tetragonal SnIn2Ca5 in #140 by r²SCAN (remark: metallic, and in good metals electrons carry most of the heat) → Pugh's ratio B/G 1.69, longitudinal wave velocity 3.92 km/s, shear wave velocity 2.25 km/s, average speed of sound 2.50 km/s, TD 234 K, κ_min 0.46 W/(m K)
junction between In0.9375Al0.0625As0.125P0.875 and InAlAs (In content 56.25%) on a (001) InP substrate by HSE06 + spin-orbit coupling → conduction band discontinuity ΔEc (positive if higher in In0.5625Al0.4375As) 0.117 eV, valence band discontinuity ΔEv (positive if higher in In0.9375Al0.0625As0.125P0.875) -0.185 eV, computed band gap of In0.9375Al0.0625As0.125P0.875 1.362 eV, computed band gap of In0.5625Al0.4375As 1.293 eV
delafossite YCuO2 in R-3m, (11-20) surface, ending in YCuO2 over YCuO2, from the bulk band edges by HSE06 → surface EA 0.84 eV
Mg2Ag3In in P-3m1 by OFR2 (remark: doubtful: it includes the strain energy of another functional's geometry) → formation energy from the elements -0.17 eV atom⁻¹
scheelite-type BaMoO4 in I41/a, +3% uniaxial strain along [100], other dimensions held by HSE06+BSE → lowest direct exciton binding energy 2.083 eV, optical gap (lowest bright exciton) 3.916 eV, real part of the complex refractive index at 589 nm with excitonic effects 1.925
Hf–diamond(111) interface by r²SCAN → energy per unit interface area 1.69 J/m^2
triclinic Sn2Si2O7 in #2 by r²SCAN → shortest Si–O bond length 1.60 Å, shortest Sn–O bond length 1.98 Å
monoclinic BiNaO2 in #15 by r²SCAN+rVV10 → magnetic moment 0.00 μ_B/atom
monoclinic Er2BaSi3O10 in #11 by r²SCAN → shortest Si–O bond length 1.60 Å, shortest Er–O bond length 2.18 Å, shortest Ba–O bond length 2.70 Å
rhombohedral GaIn4As3Bi2 in #160 by PBEsol (remark: without LO-TO splitting) → top zone-centre optical mode 234 cm^-1
orthorhombic ZnCaBaSb2 in #36 by r²SCAN → lowest zone-center optical phonon frequency (negative if imaginary) 50.50 cm^-1
rhombohedral AuCoIr2La6 in #146, Li_{Au}, 1 in 4 by PBEsol → N(E) within ~0.4 eV of EF 0.810 states/eV per atom
hexagonal W2SeS3 in #187, conduction electrons by HSE06 + spin-orbit coupling → thermopower S with 1e+18 carriers/cm³ at 300 K -537 uV/K, thermopower S with 1e+19 carriers/cm³ at 300 K -339 uV/K, thermopower S with 1e+20 carriers/cm³ at 300 K -149 uV/K, thermopower S with 1e+21 carriers/cm³ at 300 K -50 uV/K
triclinic Au4Pd2Mn3 in #2 by r²SCAN → average Bader charge of Mn 0.97 e, average Bader charge of Pd -0.37 e, average Bader charge of Au -0.54 e
monoclinic GaBi3S3Te3 in #6 by r²SCAN+rVV10 → cell parameter a 7.130 Å, unit-cell edge length b 4.118 Å, lattice parameter c 10.63 Å, crystal density 6.551 g/cm^3, mean distance to the closest neighbouring atom 2.678 Å, conventional-cell β 107.2 degrees
BaPd(PO4)2 in C2/m, at 300 K by r²SCAN → median group velocity of heat-carrying phonons along the direction of lowest thermal conductivity 1.8 km/s
amorphous-SiO2/mostly crystalline HfO2 interface with an oxide layer of Ce and Ga in a 75:25 ratio by r²SCAN (remark: a learned potential made the glass) → Vt shift -0.463 V, Δt (thickness added to the stack) 2.789 Å, energy difference ΔE per cation relative to the parent oxide crystal 0.551 eV
tetragonal Pt2Y2O5 in #84 by PET-OMat-S (machine-learned potential) → elastic stiffness coefficient c44 28.45 GPa, ν_VRH 0.361, polycrystalline P-wave velocity 4.644 km/s, speed of sound (shear waves, polycrystal) 2.168 km/s, Debye temperature from elastic constants 310.0 K
tetragonal ZnNi6Fe in #123 by MACE-MPA-0 (machine-learned potential) → atomic volume 11.3 A^3/atom
Gd4CoI5 in P-1 by HSE06 → computed E_gap 0.31 eV
monoclinic GeSeS in #14, F_{Se} by DD-RSH-CAM → charge-state transition level (0/+) referenced to the VBM 1.59 eV, donor ionization energy (0/+) 1.60 eV, acceptor ionization energy (−/0) 1.81 eV, charge-state transition level (−/0) under the CBM 1.39 eV
orthorhombic MnCO3 in #62 by r²SCAN+U → electron effective mass along c 1.4 m0, electron effective mass along a 1.4 m0, electron effective mass along the b axis 4.4 m0
trigonal Cr2CeKO8 in #164 by r²SCAN+U → K 3p PDOS per atom integrated over occupied states 6.0, mean energy of the filled potassium 3p states measured from the valence band edge -13.60 eV, Ce 5d PDOS per atom integrated over occupied states 1.0, mean energy of the filled cerium 5d states measured from the valence band edge -5.38 eV, Ce 4f PDOS per atom integrated over occupied states 1.2, mean energy of the filled cerium 4f states measured from the valence band edge -0.33 eV
monoclinic YAu2S4O16 in #12 by r²SCAN → ⟨V_Bader⟩(Y) 12.7 Å³, ⟨V_Bader⟩(Au) 20.0 Å³, ⟨V_Bader⟩(S) 3.5 Å³, ⟨V_Bader⟩(O) 14.5 Å³
orthorhombic Cu3ZrSc2 in #65 by r²SCAN → Sc 3d PDOS at EF (states/eV/Sc atom) 0.81, Zr 4d PDOS at EF (states/eV/Zr atom) 1.41, Cu 3d PDOS at EF (states/eV/Cu atom) 0.14
cubic Ga4Mn in #229 by LDA (VWN) (remark: not the ground state) → N(E) within ~0.2 eV of EF 0.512 states/eV per atom, spin polarization near EF 35.59 %, largest atomic spin magnetic moment 0.467 μ_B; vs lab value: ordered moment = 0.8 μB (for Mn, at 1.5 K, by neutron powder diffraction, on a polycrystal)
tetragonal BeZnTe2 in #122, As_{Te} by r²SCAN, against HSE06's band edges → acceptor energy level EA measured from the top of the valence band 0.14 eV, depth of the deepest CTL from the closest band edge 0.14 eV
wakefieldite (VYO4) by HSE06 → cell parameter a 7.124 Å, lattice parameter c 6.262 Å, crystal density 4.261 g/cm^3, mean distance to the closest neighbouring atom 1.797 Å, shortest Y nearest-neighbour distance 2.309 Å, longest center-to-vertex distance in the Y coordination polyhedron 2.428 Å; vs lab value: a = 7.144 Å (tetragonal), density = 4.22 g/cm³ (298 K)
Sc3GaAl2 in P4/mmm by r²SCAN → ε2 at 3 eV excluding the intraband (Drude) term 16, ε2 at 5 eV excluding the intraband (Drude) term 6.4
monoclinic GaCdCuS3 in #8, V_{S}, site 2a at 0.51 0 0.23, in the growth that favours it most by r²SCAN with HSE06 band edges → defect formation enthalpy with the Fermi energy at midgap 1.48 eV
monoclinic Al3Tm2Si2(0 0 1) slab in #12, half a plane of Al termination above Al and Tm by r²SCAN → work function Φ 4.39 eV
orthorhombic VCrO4 in #31 by r²SCAN+U → formation energy from the elements -2.32 eV atom⁻¹